formula  space group  case  method  remark  result  observed
demicheleite-(I) (bismuth sulfoiodide)  -  -  rev-vdW-DF2  doubtful  reciprocal of the direction-averaged inverse hole effective mass 0.681 mₑ  -
BaTiGe2O7  C2  electrons  HSE06 with spin–orbit coupling  The electrons are so heavy that they may hop rather than move in bands, which the calculation assumes  S (900 K, doping 1e+18 cm⁻³) -812 uV/K; S (900 K, doping 1e+19 cm⁻³) -614 uV/K; S (900 K, doping 1e+20 cm⁻³) -415 uV/K; S (900 K, doping 1e+21 cm⁻³) -212 uV/K  -
Magnéli phase V8O15  -  -  r2SCAN+U  -  C24 4.1 GPa; C25 5.4 GPa; C26 -13.3 GPa; C34 18.4 GPa; C35 5.3 GPa; C36 8.5 GPa  -
SiO2 (silica)  P2_1/c  under biaxial strain of -0.75% in the (100) plane  Vashishta (force field)  -  volume per atom 13.9 A^3/atom  unstrained SiO2 (P3221): volume 13.03 Å³/atom (diffraction)